First-principles data

According to r2SCAN+D3(BJ)-ATM, Cs4BeP2 (R-3m) has a lowest ω_opt(Γ) (< 0 if imaginary) of 37.49 cm⁻¹, a one-third of the trace of the high-frequency dielectric tensor of 4.524 and a directionally averaged long-wavelength refractive index of 2.127.
According to r²SCAN, RuW3Ni2Cu2Al8 (Fmmm) has a cell volume per atom of 13.6 A^3/atom.
At the r²SCAN level, Y2HfO5 (Cmcm) (temperature: 600 K) shows a median MFP of heat-carrying phonons of 24 nm, a median velocity of the phonons responsible for heat conduction of 3.0 km/s and a median τ_ph (heat carriers) of 6.9 ps.
At the RPBE level, a NdRu2Si(010) slab (Cmcm) shows an adsorption energy of atomic nitrogen at the GGA-RPBE level of -0.97 eV.
At the DFT-LDA level, NaAuS (P63/mmc) shows a theoretical band gap of 0.00 eV.
According to PBEsol+DMFT at 600 K with a fixed double counting, Ta3Mn3C (P4/mmm) has a minimum of the magnetic-ion character at the VBM and at the CBM (DMFT, 0 if gapless or if the gap is set by a wide band) of 0.00 %.
According to r2SCAN with spin–orbit coupling, holes in CaAl2Ge2O8 (P-3) (remark: The holes are so heavy that they may hop rather than move in bands, which the calculation assumes) has an absolute Seebeck coefficient S(T = 900 K) at doping level N = 1e+18 cm⁻³ of 866 μV K⁻¹, an absolute Seebeck coefficient S(T = 900 K) at doping level N = 1e+19 cm⁻³ of 668 μV K⁻¹, an absolute Seebeck coefficient S(T = 900 K) at doping level N = 1e+20 cm⁻³ of 469 μV K⁻¹ and an absolute Seebeck coefficient S(T = 900 K) at doping level N = 1e+21 cm⁻³ of 272 μV K⁻¹.
According to r2SCAN with spin–orbit coupling, holes in LaI3 (Cmcm) has an absolute Seebeck coefficient S(T = 900 K) at doping level N = 1e+18 cm⁻³ of 612 μV K⁻¹, an absolute Seebeck coefficient S(T = 900 K) at doping level N = 1e+19 cm⁻³ of 415 μV K⁻¹, an absolute Seebeck coefficient S(T = 900 K) at doping level N = 1e+20 cm⁻³ of 226 μV K⁻¹ and an absolute Seebeck coefficient S(T = 900 K) at doping level N = 1e+21 cm⁻³ of 85 μV K⁻¹.
According to r²SCAN, Ti2Ni2Ir2GaAl (P-4m2) (remark: metallic, and in good metals electrons carry most of the heat) has a B/G of 2.61, a longitudinal wave velocity of 5.49 km/s, a transverse elastic wave velocity v_t of 2.77 km/s, a v_m of 3.10 km/s, a θ_Debye of 389 K and a theoretical minimum κ_L of 1.1 W/(m·K).
At the r2SCAN+rVV10 level, Ge2AsTe3 (Immm) shows an elastic stiffness C44 of 9.5 GPa, an elastic stiffness C55 of 39.8 GPa and an elastic stiffness C66 of 14.2 GPa.
At the r2SCAN+rVV10 level, hexagonal FeSe (P63/mmc) shows a cell volume per atom of 17.6 A^3/atom. Measurements on it find a volume of 17.06 Å³/atom (diffraction).
At the r2SCAN+U level, NpVF6 (Fm-3m) shows a shortest V–F bond length of 2.05 Å and a shortest Np–F bond length of 2.19 Å.
According to r²SCAN, FeNi4Zn (C2/m) has a principal EFG component V_zz at the Fe site of 1.81 ×10²¹ V/m², an electric field gradient asymmetry η at the iron nucleus of 0.50, a principal EFG component V_zz at the Zn site of 2.54 ×10²¹ V/m², an electric field gradient asymmetry η at the zinc nucleus of 0.11, a Zn quadrupolar coupling constant C_Q (absolute value) of 7.48 MHz and a frequency of the uppermost Zn NQR line of 2.24 MHz.
At the r²SCAN level, Ca2NiPt4Ge3 (P-4m2) shows a product of resistivity and electron mean free path along the least favourable axis of 26.7 ×10⁻¹⁶ Ω m².
According to r²SCAN, ordered Mg2Ga0.5Al0.5 (Amm2) has an unscreened Drude plasma frequency ħω_p of 7.70 eV, a minimum unscreened plasma energy over polarizations of 7.46 eV, a lowest plasmon energy of 12.51 eV, a Q_LSP (−ε′/ε″) at 633 nm of 1.6, a solar absorptance of an opaque sample of 16 % and a visible transmittance T_vis at a film thickness of 10 nm of 14 %.
At the HSE level, FeSbO4 (I41md) shows a ΔH_f of -1.55 eV/atom.
According to GGA-PBEsol, Mg2Pd3Sb (P-3m1) ((0001) plane strained biaxially by +1.2%) has a lowest ω_opt(Γ) (< 0 if imaginary) of 65.67 cm⁻¹.
According to r2SCAN+rVV10, Tl3ErBr6 (C2) has an electron effective mass along an axis tilted 6 degrees from [101] of 0.58 m₀, an electron effective mass along [10−1] of 0.75 m₀ and a m_e* along b of 0.87 m₀.
At the r2SCAN+U and HSE06 level, TiVO4 (Pmn21) shows an elastic stiffness C11 of 334 GPa, an elastic stiffness C12 of 120 GPa, an elastic stiffness C13 of 107 GPa, an elastic stiffness C22 of 343 GPa, an elastic stiffness C23 of 153 GPa and an elastic stiffness C33 of 196 GPa.
At the r2SCAN+rVV10 with HSE06 band edges level, a Te interstitial (Te_i) in KNaTe (Pnma) shows a zero-phonon line (ZPL) for hole capture at q = -2 of 2.35 eV, a reorganization energy for hole capture by the q = -2 defect of 0.74 eV, an emission peak energy for radiative hole capture in charge state -2 of 1.61 eV and a PL band width W(300 K) for hole capture by the -2 state of 0.47 eV.
According to HSE, neutral Ge on the Rh site (GeRh) (5-fold site) in Rh5Ge7 (I4mm) (36-atom simulation cell) has an average DOS within approximately ±0.4 eV of the Fermi level of 0.278 states/eV per atom.
At the r²SCAN level, V4InC2S (P-6m2) shows a bulk modulus B of 177 GPa.
At the HSE level, ScHfN2 (R-3m) (remark: doubtful: it includes the strain energy of another functional's geometry) shows a total-energy difference E − E_P4/mmm of 3.64 meV per atom.
At the r²SCAN level, Mo3Co3C (Fd-3m) shows a volumetric expansion from zero-point vibrations relative to the static lattice of 0.45 % of volume, a mean atomic volume V_at (T = 300 K) of 12.18 A^3/atom, a mass density at 300 K of 9.28 g/cc, a static bulk modulus B_0 of 250 GPa, an incompressibility at 0 K of 246 GPa and an incompressibility at 300 K of 241 GPa.